First-principles data

- NiPt2Sn4 in C2/m: r2SCAN meta-GGA imaginary part of the dielectric constant due to interband transitions at 0.5 eV 68, imaginary part of the dielectric constant due to interband transitions at 0.75 eV 60, imaginary part of the dielectric constant due to interband transitions at 1 eV 48, imaginary part of the dielectric constant due to interband transitions at 1.25 eV 39, imaginary part of the dielectric constant due to interband transitions at 1.5 eV 27, imaginary part of the dielectric constant due to interband transitions at 2 eV 20
- In0.1875Al0.375Ga0.4375N/GaN on GaN(0001): HSE06 + spin-orbit coupling electron barrier from In0.1875Al0.375Ga0.4375N into GaN 0.097 eV, calculated energy gap of In0.1875Al0.375Ga0.4375N 3.201 eV, calculated energy gap of GaN 3.223 eV
- CsSH in I4/m: r²SCAN+rVV10 ratio of bulk modulus to shear modulus 1.57, P-wave velocity VP 3.05 km/s, transverse sound velocity 1.79 km/s, vm 1.99 km/s, TD 202 K, minimum lattice thermal conductivity 0.43 W m⁻¹ K⁻¹
- MAX-phase Mo2GaC: r2SCAN meta-GGA modulus of elasticity in shear 101 GPa, modulus of elasticity 261 GPa, Poisson ratio 0.29, theoretical density 8.58 g/cc, hydrostatic bulk modulus 202 GPa, universal elastic anisotropy index 0.64 [experiment: density 8.79 g/cm³ (theoretical density from lattice parameters)]
- KHf2TaN4 in P6_3mc, (0001) surface: r2SCAN meta-GGA surface energy 0.50 J m-2
- luzonite-type InGa3N4: HSE06 hybrid DFT calculated bandgap 2.14 eV [experiment: In0.25Ga0.75N (alloy, wurtzite, P63mc): band gap 2.71 eV (film, spectroscopic ellipsometry)]
- CaRhBi2 in P4/nmm: r²SCAN+rVV10 relative change in magnetic moment per unit volumetric strain, (dM/M)/(dV/V) 2.40, hydrostatic bulk modulus 51.7 GPa
- Hf2Pt2Co2ZnGa in P-4m2, [110] axis strained uniaxially by +1.5%: PBEsol+DMFT largest screened d-shell local moment in the paramagnetic phase 0.899 Bohr magnetons, largest instantaneous d-electron local moment 1.558 Bohr magnetons, m*/m_band 2.746